Calculated properties

Compound, Space group, System, Method, Remark, Result, lab value
Pt7Cu, Fm-3m, -, r2SCAN, -, first moment of the normalized platinum partial phonon density of states 121 cm-1; first moment of the normalized copper partial phonon density of states 145 cm-1, -
SnTeI₆, C2/m, -, r2SCAN+rVV10, -, lightness (L*) 71; redness (a*) -1; CIELAB b* -4; C* 4, -
spinel ZnGa2O4, Fd-3m, -, PBE+D3, -, elastic stiffness coefficient c33 243 GPa; elastic stiffness coefficient c44 108 GPa; elastic stiffness coefficient c66 108 GPa, -
In4Ge4Si4AsP3, P21, -, r2SCAN+rVV10, -, B_0 74 GPa, -
gadolinium bismuth oxide (Gd₃BiO₇), P1̄, -, r2SCAN, -, elastic constant C44 70.1 GPa; elastic constant C55 72.5 GPa; elastic constant C66 75.4 GPa; elastic constant C14 2.8 GPa; elastic constant C15 -2.1 GPa; elastic constant C16 -0.3 GPa, -
Sc₅GeTe₅, C2/m, -, r2SCAN+rVV10, -, small-sphere absorption in water over the 400–700 nm range 12 μm²/μm³; small-sphere absorption in water over the 700–1350 nm range 4.1 μm²/μm³, -
Cd8Te7Se, F-43m, Se vacancy, DD-RSH-CAM, further charges may be stable, (0/2+) thermodynamic transition level above the valence band edge 1.16 eV; (0/2+) thermodynamic transition level below the conduction band edge 0.62 eV, -
Nb₁₂Zn₃Al intermetallic, Pmmm, -, r2SCAN, -, small-sphere absorption in water over the 400–700 nm range 12 μm²/μm³; small-sphere absorption in water over the 700–1350 nm range 4.1 μm²/μm³, -
"F-43m InAs(110) on P-4m2 InGaSb2(112) [zincblende (110)], fit 2", -, -, r2SCAN+rVV10, not checked against measurements, E_v(InAs) - E_v(InGaSb₂) -0.66 eV; E_c(InAs) - E_c(InGaSb₂) -0.48 eV, -
barium cerium protactinium sulfide (Ba₂CePaS₆), P2₁/c, -, r2SCAN+rVV10 shifted to the HSE06 gap, -, photon energy at which the direct absorption coefficient reaches 1 μm⁻¹ 3.06 eV; theoretical blueshift of the absorption onset from the bandgap 0.13 eV; photon energy at which the direct absorption coefficient reaches 10 μm⁻¹ 5.09 eV; α_dir(589 nm) 0.00 per μm; maximum theoretical PV efficiency for a 0.5-micrometer-thick absorber (direct absorption only) 3.0 %, -
SiBr₂Cl₂, C2/c, -, DD-RSH-CAM with spin-orbit coupling, -, theoretical excess of the smallest direct bandgap over the fundamental bandgap at the DD-RSH-CAM level 0.11 eV, -
Pb(001) on a HfO₂(111) (baddeleyite structure) substrate, -, -, r2SCAN+rVV10 with HSE06 band edges, -, n-type Schottky barrier height 1.49 eV, -
MgWRh2, P4/mmm, "(110) surface, 10.1 Å film", WC, doubtful: it includes the strain energy of another functional's geometry, surface energy per unit area 2.2 J/m², -
c-Zr3N4, I-43d, self-trapped electron, r2SCAN, no self-trapped carrier was found, trapping energy 0.00 eV, -
rhodium vanadium sulfide (RhV₂S₄), C2/m, -, r2SCAN, -, elastic constant C46 6.4 GPa, -
ZrRhBi, F-43m, -, RS-DDH, -, "theoretical direct gap E_g,dir 1.471 eV", -
KAg₂PSe₄, I4̄2m, -, r2SCAN+rVV10, -, electron effective mass m* 0.20 m₀, -
Sc12Ni6Sn, Im-3, -, r2SCAN, -, density ρ 4.57 g/cc, -
Sr₂Sc₂Sb₂S, I4/mmm, -, r2SCAN+rVV10, -, magnitude of e²qQ/h at the Sc site 31.9 MHz; highest pure quadrupole resonance frequency of scandium 6.70 MHz; electric field gradient V_zz at Sb -2.06 ×10²¹ V/m²; (V_xx − V_yy)/V_zz at the Sb site 0.00; magnitude of e²qQ/h at the Sb site 27.0 MHz; highest pure quadrupole resonance frequency of antimony 8.10 MHz, -
AuInGa, P4/nmm, -, r2SCAN, -, density of states at the Fermi level with spin-orbit coupling 0.30 per eV per atom, -
rhodium sulfide (RhS₂), Pnma, -, r2SCAN, -, d_NN(S–S) 2.20 angstrom; Rh–S nearest-neighbor distance 2.30 angstrom, -
Ca2Al2Te5, P-3m1, "+1.6% biaxial strain in the (0001) plane, other dimensions held", MS-PBEl, -, "theoretical direct gap E_g,dir 0.683 eV", -
LTT La₂NiO₄, -, -, r2SCAN+U, -, volume 14 Å^3/atom, volume = 13.51 Å³/atom (diffraction)
CaFe4Si6, I-42m, -, r2SCAN, -, Fe–Si nearest-neighbor distance 2.20 angstrom; Ca–Si nearest-neighbor distance 2.96 angstrom, -